CePd6Sb [Fm-3m] by r2SCAN meta-GGA -> theoretical density 11.04 g cm⁻³, E$_{hull}$ (compound itself excluded from the hull) 52 meV/atom, cohesive energy per atom 4.46 eV per atom
RbO2 [I4/mmm] by DFT-LDA -> cell volume per atom 17.2 Å³ per atom [experiment: volume = 21.23 Å³/atom (diffraction)]
Ga$_6$PAs$_5$ [P3m1] by PBE0@PBE -> calculated width of the largest electronic gap close to E$_F$ 2.070 eV, calculated E$_{gap}$ (HOMO-LUMO) 2.070 eV
Co$_4$HfZrSi$_4$ [Cmmm] by r2SCAN meta-GGA (remark: doubtful: it includes the strain energy of another functional's geometry) -> E$_{form}$ -0.74 eV per atom